Laboratory data

Task: give the experimental result for ZnCr2Se4 (cubic spinel, Fd-3m, 56 atoms per cell, 300 K, X-ray diffraction).
Answer: unit cell volume 1157 Å³

Task: give the experimental result for Ti3Ag (γ, ordered f.c. tetragonal (distorted Cu3Au type), P4/mmm, 4 atoms per cell, phase at about 30 at.% Ag, existence disputed, X-ray diffraction).
Answer: unit cell volume 69.25 Å³

Task: give the experimental result for C3H9ON6I (P-1, Z = 2, 293 K, diffraction).
Answer: unit cell volume 440.8 Å³

Q: What unit cell volume has been measured for Zr6NiSb2 (P-62m, Z = 1, polycrystal, powder XRD)?
A: 190.6 Å³.

Q: What unit cell volume has been measured for VP2H4O9 (P4/ncc, 64 atoms per cell, 293 K, diffraction)?
A: 640.9 Å³.

Q: What unit cell volume has been measured for Cs2UO4 (I4/mmm, Z = 2, ceramic, 298 K, hot-pressed sample, powder XRD)?
A: 287.1 Å³.

Q: What unit cell volume has been measured for Eu2CdAs2 (Cmc21, 20 atoms per cell, 150 K, diffraction)?
A: 561.1 Å³.

Task: give the experimental result for Na2C2 (tetragonal, I41/acd, Z = 8).
Answer: unit cell volume 579.1 Å³

Q: What unit cell volume has been measured for SrSi2 (I41/amd, Z = 4, diffraction)?
A: 271.5 Å³.

Task: give the experimental result for C5H8P6O4N6Cl8 (P-1, 74 atoms per cell, 120 K, diffraction).
Answer: unit cell volume 1135 Å³

Q: What unit cell volume has been measured for HfPbO3 (Pbam, Z = 8, 100 K, diffraction)?
A: 564 Å³.

Task: give the experimental result for Mn4Nb2O9 (P-3c1, 30 atoms per cell, diffraction).
Answer: unit cell volume 328.8 Å³